Within r2SCAN+rVV10, monoclinic Cd2P3Cl (C2/c, No. 15) is found to have an atomic volume of 22.2 Å^3/atom. When Cd2P3Cl (Cc) is measured, the volume is 22.13 Å³/atom (diffraction). monoclinic Cd2CrVO6 (P21/c, No. 14) was studied in r2SCAN+U, where its crystal density equals 6.68 g cm⁻³ and its energy above the lowest-energy combination of other phases equals 94 meV atom⁻¹. Within HSE06@PBE, rhombohedral PbHgO2 (R-3m, No. 166) is found to have a calculated direct band gap of 2.648 eV. Within DFT-r2SCAN, hexagonal Y2Ga2AlSi (P-6m2, No. 187) is found to have a total magnetic moment per atom of 0.00 μB/atom. AgCuSn2 (P-3m1) was studied in DFT-PBEsol, where its unit cell dimension a equals 4.210 Å, its c lattice constant equals 5.305 Å, its crystal density equals 8.339 g cm⁻³ and its average nearest-neighbor distance ⟨d_NN⟩ equals 2.669 Å. Within PET-MAD corrected by r2SCAN, by classical dynamics, monoclinic K2Ta2WO9 (Cm, No. 8) (temperature: 800) is found to have a mean linear thermal expansion coefficient from 300 to 800 K by molecular dynamics with a DFT-corrected potential of 6.8 ppm/K. monoclinic CoPd2Te4 (C2/m, No. 12) was studied in DFT-r2SCAN, where its formation energy per atom equals -0.23 eV per atom. Within RPBE, tetragonal BaZn2B2 (I4/mmm, No. 139) is found to have a near-Fermi-level density of states (DOS, window half-width ≈ 0.2 eV) of 0.416 states/eV per atom. cubic Li2MnIn (Fm-3m, No. 225) was studied in DFT-r2SCAN, where its maximum on-site magnetic moment equals 4.30 μ_B, its saturation magnetic polarisation J_s equals 0.73 T, its unsigned degree of spin polarisation at E_F equals 38 % and its energy of the lowest non-ferromagnetic order relative to the ferromagnetic state equals 50 meV per magnetic atom. Li2MnO2 (P1) was studied in r2SCAN+rVV10, where its maximum on-site magnetic moment equals 3.60 μ_B, its saturation magnetic polarisation J_s equals 0.00 T and its energy of the lowest non-ferromagnetic order relative to the ferromagnetic state equals -66.4 meV per magnetic atom. orthorhombic USc2Hf2Pt5 (Cmcm, No. 63) was studied in DFT-r2SCAN, where its maximum on-site magnetic moment equals 1.99 μ_B, its saturation magnetic polarisation J_s equals 0.00 T, its unsigned degree of spin polarisation at E_F equals 0.0 % and its energy of the lowest non-ferromagnetic order relative to the ferromagnetic state equals -140 meV per magnetic atom. Within DFT (LDA), α-cristobalite SiO2 (P41212) is found to have a formation energy per atom of -3.04 eV per atom. When SiO2 (P41212) is measured, the formation enthalpy is -909.5 kJ/mol (α-cristobalite, 298 K). rock-salt SrO (Fm-3m, No. 225) (at 9 GPa) was studied in DFT-PBE, where its calculated band-gap energy equals 3.25 eV. In the lab, SrO (Fm-3m) at ambient pressure shows a band gap of 5.8 eV. cubic WCl3 (Pm-3m, No. 221) was studied in r2SCAN+U, where its maximum on-site magnetic moment equals 1.90 μ_B, its saturation magnetic polarisation J_s equals 0.00 T and its energy of the lowest non-ferromagnetic order relative to the ferromagnetic state equals -171.1 meV per magnetic atom. fluorite-type CuAl2 (Fm-3m) was studied in DFT-r2SCAN, where its atomic volume equals 15.7 Å^3/atom. In experiments on CuAl2 (I4/mcm), the volume is 14.96 Å³/atom (diffraction). tetragonal ThSiO4 (I41/amd, No. 141) (temperature: 600) was studied in DFT-PBEsol, where its lattice thermal conductivity along the most conductive direction at 600 K from the Boltzmann transport equation with PBEsol equals 8.00 W/mK, its PBEsol-BTE mean phonon thermal conductivity at 600 K neglecting phonon-isotope scattering equals 7.07 W/mK, its τ_4ph⁻¹/τ_tot⁻¹ of heat-carrying modes (600 K, BTE, PBEsol) equals 9 % and its mean free path at which the normalised cumulative κ_ph reaches 0.5 at 600 K in PBEsol BTE calculations equals 39.7 nm. Within DFT-PBE, LaPd2 (P6/mmm) is found to have a crystal density of 8.49 g cm⁻³, a cohesion energy of 4.63 eV per atom and a D(E_F) of 0.60 per eV per atom. tetragonal KPN2 (I-42d, No. 122) was studied in DFT-r2SCAN, where its atomic volume equals 12.4 Å^3/atom. monoclinic GaAl7As4Sb4 (Cm, No. 8) was studied in DFT-PBEsol, where its electron effective mass m* equals 0.12 mₑ. Within PBEsol+DMFT at 600 K with no U on the anions, NiF3 (R-3) (double counting: following, kelvin: 600) is found to have a DMFT magnetic-ion character of the band-edge states (lesser of the two edge values, 0 if there is no gap or a broad band defines it) of 7 %. Within DFT-PBE, LiCrSe2 (R-3m) is found to have a crystal density of 4.85 g cm⁻³, an energy above the lowest-energy combination of other phases of 23 meV atom⁻¹ and a cohesion energy of 3.57 eV per atom. Sn2Ge5Te2I10 (P-3m1) was studied in DFT-HSE06, where its calculated smallest direct band-gap energy E_g,dir equals 0.79 eV. Within PET-OMAD-S (machine-learned potential), cubic Mg2Pb (Fm-3m, No. 225) is found to have a shear modulus (VRH average) of 25.30 GPa, an aggregate Young's modulus Y (VRH) of 62.49 GPa, a second-order elastic constant C11 of 66.26 GPa, a second-order elastic constant C12 of 25.82 GPa, a second-order elastic constant C44 of 29.39 GPa and a Poisson's ratio from the Hill-averaged bulk and shear moduli of 0.235. In the lab, it shows a shear modulus of 28.3 GPa, a Young's modulus of 68.2 GPa, a C11 of 71.7 GPa, a C12 of 22.1 GPa, a C44 of 30.9 GPa and a Poisson's ratio of 0.21. hexagonal Mn2PI (P-6m2, No. 187) was studied in PET-OMat-S (machine-learned potential) (remark: not the ground state), where its atomic volume equals 19.3 Å^3/atom. Within DFT-PBEsol, HgTe (F-43m) (at 8 GPa) is found to have an atomic volume of 30.2 Å^3/atom. In experiments on HgTe (F-43m) at ambient pressure, the volume is 34.01 Å³/atom (diffraction). molybdenite (MoS2) (P63/mmc, No. 194) was studied in r2SCAN, of the electrons alone, at long wavelengths, where its optical anisotropy Δn equals 1.464 and its refractive index equals 3.419. When it is measured, the size of the birefringence is 2.3 (single crystal) and the refractive index is 4.7 (hexagonal, at 589 nm, single value for anisotropic crystal). cubic perovskite LiBaF3 (at 8 GPa) was studied in rev-vdW-DF2, where its calculated direct band gap equals 6.813 eV. Experiment gives LiBaF3 (Pm-3m) at ambient pressure an optical gap of 10.08 eV (single crystal, VUV absorption edge). Within DFT-r2SCAN, Th2ScGa6 (P6/mmm) is found to have a total magnetic moment per atom of 0.00 μB/atom. Within DFT-PBE, CsCl-type CaPd is found to have a near-Fermi-level density of states (DOS, window half-width ≈ 0.2 eV) of 0.394 states/eV per atom, an average Fermi velocity of 6.578 10⁵ m/s, a shear modulus (VRH average) of 21.11 GPa, an aggregate Young's modulus Y (VRH) of 56.24 GPa, a second-order elastic constant C11 of 75.64 GPa and a second-order elastic constant C12 of 45.80 GPa. tetragonal ThRu2Si2 (I4/mmm, No. 139) was studied in DFT-PBEsol, where its phonon-limited (1/ρ)(dρ/dT) at T = 300 K equals 0.37 % per K. Within DFT-PBE, La2TiCo16 (R3m) is found to have a largest atomic spin magnetic moment of 1.500 μ_B. Within HSE06@PBE, tetragonal InGaAl2N4 (I-42m, No. 121) is found to have a calculated band-gap energy of 3.12 eV.